Calculated properties

crystal, symmetry, system, functional, result, experimental value
La3YN4, I-43m, -, HSE06, calculated least direct gap 0.86 eV, -
MgCd2ZnSe4, I-4, lithium at the zinc position, DD-RSH-CAM, transition level above valence band (+1/-1) 0.65 eV; transition level below conduction band (+1/-1) 2.20 eV, -
Mn, C2/m, -, r2SCAN, volume 14.7 Å³ per atom, "Mn (I-43m): volume = 12.21 Å³/atom (298 K, diffraction)"
BiSbBr6, C2, -, r2SCAN+rVV10, layer electron affinity 4.10 eV; layer thickness between outermost nuclei 3.30 Å; layer strain when freed 0.2 %; layer spacing in the crystal 6.40 Å; shortest contact between layers 3.87 Å, -
Cu2CdGeSe3S, Cm, -, GW (G0W0 from r2SCAN), quasiparticle weight at valence top 0.66; quasiparticle weight at conduction bottom 0.72, -
Sc2S3, R-3, at 1.5 GPa, SCAN+rVV10, calculated band gap 1.77 eV, "Sc2S3 (Fddd) at ambient pressure: band gap = 2.53 eV (powder, diffuse reflection spectroscopy)"
KTl2CeCl6, P21/c, -, HSE06, sizes of the largest moments within atomic spheres (Ce) 0.98 μB, -
C, Fd-3m, Be on C's site next to interstitial H, r2SCAN, transition level above valence band (0/-1) 0.45 eV, -
Ba2LaAuO6, R-3, -, r2SCAN, calculated least direct gap 2.27 eV, -
CsTaVS5, P-1, -, r2SCAN+rVV10, electron density of states mass 3.8 m_e; effective density of conduction states at 300 K 1.9e+20 per cm³; distance to the next conduction band of its spin 0.00 eV; hole mass 13 m_e; hole density of states mass 9.7 m_e; effective density of valence states at 300 K 7.6e+20 per cm³, -
Fe2Zn, P-3m1, -, r2SCAN, colour CIELAB (L*) 77; colour CIELAB (a*) 1; colour CIELAB (b*) -2; colour CIELAB (C*) 2, -
Sr10Mg4FeMo5O30, P-1, -, r2SCAN+U, energy above hull 2 meV/atom; density 5.35 g/cm³, -
BaRh2F12, P-1, "ultrathin sheet, 1 layer", LDA, cleavage energy 0.47 J/m², -
Ag2GaBSe4, I-4, -, PET-OMAD-S (machine-learned potential), lowest optical phonon at the zone centre (negative if imaginary) 24.75 cm⁻¹; mean lattice thermal conductivity at 300 K 0.966 W/(m K); lattice thermal conductivity across the c axis at 300 K 1.033 W/(m K); lattice thermal conductivity along the c axis at 300 K 0.833 W/(m K); mean lattice thermal conductivity at 300 K with a single isotope of each element 0.975 W/(m K), -
Ba3NiTa2O9, P-3m1, -, r2SCAN+U, energy above hull 0.0 meV/atom; density 7.95 g/cm³; formation energy with spin-orbit coupling -3.142 eV/atom, "density = 8.017 g/cm³ (1:2 ordered hexagonal perovskite, theoretical density from lattice parameters)"
Sc2SbSe, Pnma, -, r2SCAN, interband ε2 (3 eV) 10; interband ε2 (5 eV) 9.0, -
TiTcGa, I4mm, -, r2SCAN, energy above hull 0.0 meV/atom; cohesive energy 5.18 eV/atom; density 8.05 g/cm³, -
Nb6RuZn, I4/mmm, -, r2SCAN, mean Bader charge (Nb) 0.33 e; mean Bader charge (Ru) -1.48 e; mean Bader charge (Zn) -0.48 e, -
YNiIrGe2, P4/nmm, -, r2SCAN, absorption of a small sphere in water (400 to 700 nm) 16 μm²/μm³; absorption of a small sphere in water (700 to 1350 nm) 7.2 μm²/μm³, -
WMoO4, P21/c, -, r2SCAN+U, density 8.11 g/cm³; energy above competing phases 38 meV/atom; states at Fermi level 0.08 per eV per atom, -
molybdenum diselenide/WTeS heterobilayer, -, -, HSE06 with r2SCAN's spin-orbit shift, calculated lower sheet's gap 1.65 eV; calculated upper sheet's gap 1.79 eV, -
Cu2InAlSe4, I-42m, p-type conduction, HSE06 + spin-orbit coupling, Seebeck coefficient at 600 K (doping 1e+18 per cm³) 639 μV/K; Seebeck coefficient at 600 K (doping 1e+19 per cm³) 442 μV/K; Seebeck coefficient at 600 K (doping 1e+20 per cm³) 255 μV/K; Seebeck coefficient at 600 K (doping 1e+21 per cm³) 114 μV/K, -
Co4Al3Ge, P4/mmm, -, AM05, density of states within about 0.2 eV of the Fermi level 0.574 states/eV per atom; spin polarisation near the Fermi level 24.47 %; largest spin moment on one atom 0.496 μB, -
K2Ni3S4, Fmmm, -, r2SCAN, electron effective mass 1.20 electron masses, -
MnPSe3, R-3, -, r2SCAN+rVV10, field gradient Vzz (Mn) -1.12 ×10²¹ V/m²; field gradient's asymmetry (Mn) 0.00; quadrupole coupling size (Mn) 8.95 MHz; highest NQR line (Mn) 2.68 MHz; field gradient Vzz (P) -0.43 ×10²¹ V/m²; field gradient's asymmetry (P) 0.00, -
Cs2IrAgH6, P-3m1, -, r2SCAN shifted to the HSE06 gap, onset of direct absorption at 1 per μm 4.55 eV; calculated onset above band gap 0.26 eV; onset of direct absorption at 10 per μm 4.72 eV; direct absorption at 589 nm 0.00 per μm; efficiency of an ideal solar cell 0.5 μm thick by direct absorption 0.0 %, -
Cu2PdSnSe4, I-42m, -, r2SCAN, resistivity times mean free path along worst axis 19.4 ×10⁻¹⁶ Ω m², -
Ca8PtIn2(001) slab, C2/m, 20.2 Å film, SevenNet-0 (machine-learned potential), surface energy 0.40 J/m², -
UNpN4, R-3m, -, r2SCAN, calculated band gap with spin-orbit coupling 0.00 eV, -
BaZn2(PO4)2, P21/c, oxygen self-interstitial, r2SCAN with HSE06 band edges, unpaired electrons (charge +1) 1; unpaired electrons (charge 0) 0.00; unpaired electrons (charge -1) 1; unpaired electrons (charge -2) 0.00, -
SrTi3Ag5, Pmma, -, r2SCAN, volume 20.2 Å³ per atom, -
GaAlS3(010) slab, Cc, "GaAlS3-terminated, with GaAlS3 beneath, from the bulk band edges", HSE06, surface electron affinity 3.49 eV, -